formula & space group & case & theory & remark & result & measured \\
\hline
VCu & P4/nmm & at 16 GPa & HSE06 & - & near-Fermi-level density of states (DOS, window half-width ≈ 0.2 eV) 0.621 states/eV per atom; mean Fermi velocity ⟨v$_{F}$⟩ 3.908 10⁵ m/s & - \\
Hg3Cd2S5 & R-3m & - & PBEsol & - & mean atomic volume 20.2 Å³ per atom & - \\
MgMo$_{3}$S$_{4}$ & P-1, No. 2 & - & r2SCAN+rVV10 & - & net magnetization 0.00 Bohr magnetons per atom & - \\
BaCdSbF & P4/nmm, No. 129 & electron carriers & r2SCAN with spin–orbit coupling & The undoped crystal's own electrons and holes change the coefficient by 10 μV/K or more up to 10¹⁸ per cm³ at 600 K and up to 10¹⁹ at 900 K, and the second set's often at heavier doping and lower temperature too. Those values hang on the gap, and on giving electrons and holes the same relaxation time. r2SCAN usually makes a gap too narrow. HSE06 gives these bands a gap of 0.65 eV & 600 K Seebeck coefficient when doped to 1e+18 carriers per cubic centimeter -293 μV K⁻¹; 600 K Seebeck coefficient when doped to 1e+19 carriers per cubic centimeter -255 μV K⁻¹; 600 K Seebeck coefficient when doped to 1e+20 carriers per cubic centimeter -83 μV K⁻¹ & - \\
Ca3Pt4Si4 & Immm & (011) surface, ending in half a plane of Ca over Ca and Pt & r2SCAN & - & azimuthally averaged tensile surface stress 1.0 N/m & - \\
Mg$_{14}$GaBi & P-6m2, No. 187 & - & r2SCAN & - & free-carrier plasma frequency 4.62 eV; Fermi-surface rms average of v$_{F}$ 7.45 ×10⁵ m/s; interconnect figure of merit ρλ 18.1 ×10⁻¹⁶ Ω m²; minimum plasma energy ħω_p 4.49 eV; maximum Drude plasma frequency 4.87 eV; ρ × λ (best axis) 16.9 ×10⁻¹⁶ Ω m² & - \\
Sr$_{2}$Pd$_{4}$CuGa$_{3}$ & P-4m2, No. 115 & - & r2SCAN & - & near-Fermi-level density of states (DOS, window half-width ≈ 0.4 eV) 0.453 states/eV per atom & - \\
ZnAs$_{2}$ & P2$_{1}$/c, No. 14 & - & optB88-vdW & - & mean atomic volume 24.0 Å³ per atom & volume 23.29 Å³/atom (diffraction) \\